Calculated properties

Q: What does MACE-MPA-0 (machine-learned potential) give for Sc4Pd3Au (Pm)?
A: The volume is 19.5 Å³ per atom.

Experimentally, BaAgP (P63/mmc) has a volume of 25.76 Å³/atom (diffraction).
Task: estimate the r2SCAN+rVV10 result for BaAgP (No. 198).
Answer: volume 26.5 Å³ per atom

Task: estimate the r²SCAN result for Ca4MgAg5 (No. 123).
Answer: volume 23.6 Å³ per atom

Q: What does PBEsol give for Sc2TaPt3 (No. 71)?
A: The volume is 17.9 Å³ per atom.

In the lab, Ba2CuWO6 (I4/m) shows a volume of 13.37 Å³/atom (diffraction).
Task: estimate the r2SCAN+U result for Ba2CuWO6 (I4/mmm).
Answer: volume 13.5 Å³ per atom

Task: estimate the HSE06 result for InAl3As2Sb2 (No. 160) (P = 1.5 GPa).
Answer: volume 26.8 Å³ per atom

Q: What does r²SCAN give for NbVCAs (P63mc)?
A: The volume is 13.1 Å³ per atom.

Task: estimate the r²SCAN result for Pd3AuIn5Sn3 (No. 8).
Answer: volume 22.5 Å³ per atom